Task: estimate the HSE06 with spin–orbit coupling result for GaSr₂GeP (space group P2₁/m, no. 11).
Answer: σ/τ (undoped, 300 K) 0.0018 ×10¹⁸ per Ω m s, σ/τ (undoped, 600 K) 0.21 ×10¹⁸ per Ω m s and σ/τ (undoped, 900 K) 1.2 ×10¹⁸ per Ω m s

Q: What does DFT-r2SCAN give for Ir₂NbTi₅ (space group P4̄m2, no. 115)?
A: The magnetic moment is 0.00 μ_B/atom.

Task: estimate the r2SCAN+rVV10 result for PuAgRbTe₂S (space group P2₁/m, no. 11).
Answer: ΔEf -1.17 eV/atom

Q: What does DFT-r2SCAN give for CeLi₂N₂ (space group P3̄m1, no. 164)?
A: The average phonon frequency of the Li atoms is 392 cm⁻¹, the average phonon frequency of the Ce atoms is 155 cm⁻¹ and the average phonon frequency of the N atoms is 370 cm⁻¹.

Task: estimate the GW (G0W0 from r2SCAN) result for SnAg₂SrS₃Se (space group P1, no. 1).
Answer: photon energy at which the absorption coefficient reaches 10 μm⁻¹ 2.889 eV, spectral reflectance at 589 nm 21.63 %, real part of the complex refractive index at 589 nm 2.739, imaginary part of the refractive index at 589 nm 0.018, real part of the complex refractive index at 193 nm 2.354 and imaginary part of the refractive index at 193 nm 1.701

Q: What does DFT-r2SCAN give for Y5MgS6 (space group C2/m)?
A: The free-carrier plasma frequency is 3.68 eV, the root mean square (RMS) electron velocity on the Fermi surface is 5.53 ×10⁵ m/s, the product of resistivity and mean free path is 22.0 ×10⁻¹⁶ Ω m², the plasma frequency along the direction where it is lowest is 3.08 eV, the ωp,max is 4.29 eV and the ρ0λ along the best axis is 17.3 ×10⁻¹⁶ Ω m².

Q: What does DFT-HSE06 give for a Hᵢ center in zinc-blende SiGe (space group F4̄3m, no. 216) (an ordered alloy)?
A: The total spin moment for q = +1 is 0 μB and the total spin moment for q = -1 is 0 μB.

Q: What does DFT-PBEsol give for WMoN₂ (space group P6̄m2, no. 187) (4 + 4 superlattice)?
A: The density of states N(E) averaged over approximately EF ± 0.4 eV is 0.538 states/eV per atom.

Task: estimate the DFT-r2SCAN result for Au₆AgGe (space group P4/mmm, no. 123).
Answer: reflectivity (450 nm) 56 %, reflectivity (550 nm) 62 %, reflectivity (633 nm) 70 % and reflectivity (650 nm) 71 %

Task: estimate the r2SCAN+rVV10 with HSE06 band edges result for interstitial Te in CaAgSbTe3 (space group P21/m).
Answer: FWHM at 300 K of the luminescence from electron capture by a centre of charge +1 0.24 eV

Task: estimate the r2SCAN+rVV10 result for VO(PO4) (space group P4/nmm).
Answer: volume per atom 11.4 Å³ per atom
As measured, VO(PO4) (Pnma) has a volume of 11.87 Å³/atom (diffraction).

Q: What does DFT-r2SCAN give for Hf2NiPd3 (space group P4mm)?
A: The density of states at the Fermi level is 0.64 per eV per atom.